Simulation summary

compound & space group & case & method & remark & result & experiment \\
\hline
Mg$_3$SbN & Pm$\bar{3}$m, #221 & - & r2SCAN & - & electronic permittivity 10.37; lowest optical vibration at Γ 156 cm⁻¹; highest vibration at Γ, with the longitudinal shift 530 cm⁻¹; mean frequency of the polar vibrations 187 cm⁻¹ & - \\
SmNi2Zn & R-3m & - & PBE & - & formation energy -0.39 eV per atom & - \\
cubic K$_3$Sb & - & - & SevenNet-l3i5+D3(BJ) (machine-learned potential) & - & volume 37.2 Å³ per atom & volume 38.29 Å³/atom (diffraction) \\
Y3Zn & Pm-3m & - & r2SCAN & - & density 5.08 g/cm³; cohesive energy 3.46 eV/atom; states at Fermi level 1.10 per eV per atom & - \\
MnHfO$_2$F$_2$ & I4$_1$md, #109 & - & r²SCAN+U & - & net magnetic moment 0.00 μB per atom & - \\
Cu$_2$Be intermetallic & I4/mmm, #139 & - & r2SCAN & - & calculated band gap 0.00 eV & - \\
cesium copper cadmium selenide CsCuCdSe$_2$ & Cccm, #66 & - & r²SCAN+rVV10 & - & density 5.83 g/cm³; cohesive energy 3.14 eV/atom & - \\
GaBAs$_2$ & R3m, #160 & biaxially strained by +0.8% in the (0001) plane & PBEsol & - & volume 18.2 Å³ per atom & - \\
SnGeSb4Te8 & Cm & sheet, 1 layer & PBE+D3(BJ) & - & cleavage energy 0.49 J/m² & - \\
titanium thallium carbide Ti$_2$TlC & P6$_3$/mmc, #194 & - & r2SCAN & - & resistivity at 300 K 12.2 μΩ cm & - \\
CsRbP$_2$H$_4$ & Pm, #6 & - & HSE06 & - & calculated least direct gap 2.87 eV; density 2.31 g/cm³; energy above competing phases 4 meV/atom & - \\
SbAsP$_2$Se$_6$ & P1, #1 & - & r²SCAN+rVV10 & - & density 4.53 g/cm³; energy above competing phases 37 meV/atom; cohesive energy 3.03 eV/atom & - \\
Mn3Co6Sn2As & P-3m1 & - & r2SCAN & - & largest atomic moment 3.42 μB; magnetisation 1.23 T; size of the spin polarisation at Fermi level 72 %; lead of parallel spins over the best other order 96 meV per magnetic atom & - \\
lanthanum iridium silicide LaIrSi$_3$ & I4mm, #107 & - & PBEsol & - & calculated band gap 0.00 eV & band gap 0 eV (a metal, no gap) \\
K2CoPdF6 & P4/mmm & element: Pd & PBEsol+U+V (U and V by linear response) & - & largest moment of an atom by PBEsol+U+V 2.58 μB & - \\
PdAsS & Pmn2$_1$, #31 & - & anisotropic Eliashberg theory in PBEsol & - & superconducting temperature by anisotropic Eliashberg theory 1.9 K & - \\
mercury cadmium selenide HgCd$_3$Se$_4$ & C2/m, #12 & gap: HSE06, wavelength: 589, thickness: 500 & r²SCAN+rVV10 with independent particles and HSE06's gap, at long wavelengths & - & long-wave refractive index by independent particles 2.78; long-wave birefringence by independent particles 0.605 & - \\
La$_3$O$_3$(BO$_3$) & R$\bar{3}$, #148 & - & r2SCAN & - & net magnetic moment 0.00 μB per atom & - \\
sodium titanium sulfide NaTiS$_2$ & R$\bar{3}$m, #166 & - & PET-OMAD-S (machine-learned potential) & without LO-TO splitting & highest zone-center phonon frequency 385 cm⁻¹ & - \\
Heusler HfAu$_2$In & - & - & PBEsol & - & formation energy -0.44 eV per atom & - \\
La$_5$C$_2$I$_9$ & P$\bar{1}$, #2 & - & r²SCAN+rVV10 & - & density 5.09 g/cm³; energy above competing phases 33 meV/atom; cohesive energy 4.61 eV/atom & - \\
BeZnSeTe & R3m, #160 & - & PBEsol on HSE06 bands + SOC & - & electron mobility at 300 K (mean over directions) 828.5 cm²/(V s); electron mobility at 300 K (in the basal plane) 826.9 cm²/(V s); electron mobility at 300 K (along c) 831.7 cm²/(V s); electron mobility at 300 K (along the stress) 831.7 cm²/(V s); electron mobility at 300 K (across the stress, on average) 826.9 cm²/(V s); hole mobility at 300 K (mean over directions) 241.7 cm²/(V s) & - \\
lithium silver chromium oxide LiAgCrO$_4$ & I$\bar{4}$, #82 & - & PBE & - & formation energy -1.57 eV per atom & - \\
Ga$_2$SbP & I$\bar{4}$2d, #122 & - & HSE06 & - & formation energy -0.35 eV per atom & - \\
ordered Mg$_{0.5}$Cd$_{0.5}$Cl$_2$ & - & neutral Cd vacancy in a sheet, relative to the pure elements, supercell of 24 atoms & revPBE+D3 & doubtful: it includes the strain energy of another functional's geometry & formation energy 5.00 eV & - \\
IrTeCl & P4$_2$/mmc, #131 & - & r²SCAN+rVV10 & - & share of sunlight that a flat surface absorbs 58 %; plasmonic quality −ε1/ε2 at 633 nm 0.00; reflectance at 633 nm 42 % & - \\
AlN (cubic, dopant Mg, dopant density 10^16.2/cm³, growth temp. 1200 °C, anion share 1) & - & - & HSE (33% exact exchange) & - & acceptor level 1.08 eV & - \\
KAgMg2F6 & I-42m & - & r2SCAN & - & formation energy -3.17 eV per atom & - \\
HfSiSe & P4/nmm & - & HSE06 & - & calculated band gap 0.00 eV & - \\
AgHg$_2$SbF$_6$ & R$\bar{3}$, #148 & - & r²SCAN+rVV10, for the best-conducting or the mean polarisation & - & photon energy at which transitions between bands give an ε2 of 1 for the best-conducting or the mean polarisation 1.02 eV; energy of the lowest plasmon for the best-conducting or the mean polarisation 3.52 eV & - \\
vanadium selenide VSe & P6$_3$/mmc, #194 & in the NiSe lattice & PBE & doubtful; without LO-TO splitting & highest zone-center phonon frequency 294 cm⁻¹ & - \\
lead zirconium titanium oxide Pb$_4$ZrTi$_3$O$_{12}$ & I4mm, #107 & temperature: 300, bands: hse06, carriers: holes, doping: 19 & derived from HSE06 and from r²SCAN's bands fitted to HSE06's (with spin-orbit coupling) & - & calculated band gap with spin-orbit coupling 3.25 eV & - \\